Reported measurements

formula, source, conventional cell volume [Å³]
"Cs3Mo2Cl9 (P63/mmc, 28 atoms per cell, diffraction)", experimental, 814
"LuPtSn (Fe2P type, P-62m, Z = 3)", experimental, 184
"CeOs2 (C15 Cu2Mg type, Fd-3m, 24 atoms per cell)", experimental, 438
"U3Cu3Sn4 (Y3Au3Sb4 type, I-43d, 40 atoms per cell, polycrystal, powder X-ray diffraction)", experimental, 863
"C4H3Br2 (P21/c, 36 atoms per cell, 100 K, diffraction)", experimental, 517
"Gd2Pt (Pnma, 12 atoms per cell, diffraction)", experimental, 306
"PbCrO3 (cubic perovskite, Pm-3m, Z = 1, x-ray powder diffraction)", experimental, 64
"BHO2 (Pnma, 48 atoms per cell, diffraction)", experimental, 477
"NdZn (CsCl type, Pm-3m, Z = 1, 298 K)", experimental, 49
"As2Pb8O13 (C2/m, 92 atoms per cell, diffraction)", experimental, 1630
"RuB (P-6m2, Z = 1, experimental value quoted from the source's ref. 10)", experimental, 20
"YSbPt (F-43m, Z = 4, polycrystal, powder X-ray diffraction at room temperature)", experimental, 280
"CaO (Fm-3m, Z = 4, 293 K, diffraction)", experimental, 112
"K3Na(SO4)2 (aphthitalite, P-3m1, 14 atoms per cell)", experimental, 202
"LiVAsO5 (Pnma, 32 atoms per cell, diffraction)", experimental, 365
"UAl3C3 (P63/mmc, Z = 2, X-ray diffraction)", experimental, 173
"C7H9Cl3GaN (P-1, 42 atoms per cell, 143 K, diffraction)", experimental, 553
"TbAl3 (BaPb3 type, R-3m, hexagonal axes, 36 atoms per cell)", experimental, 699
"Ta2C (P-3m1, 3 atoms per cell)", experimental, 41
"MgPr (CsCl type, Pm-3m, 2 atoms per cell)", experimental, 59
"CaCN2 (CsCl2I type, R-3m, hexagonal axes, Z = 3)", experimental, 173
"TmAgGe (hexagonal AlNiZr-type (ordered Fe2P), P-62m, 9 atoms per cell, 300 K, powder X-ray diffraction)", experimental, 178
"Ag2MnFeF7 (Imma, 44 atoms per cell, powder)", experimental, 614
"EuBO3 (P-1, Z = 4, diffraction)", experimental, 233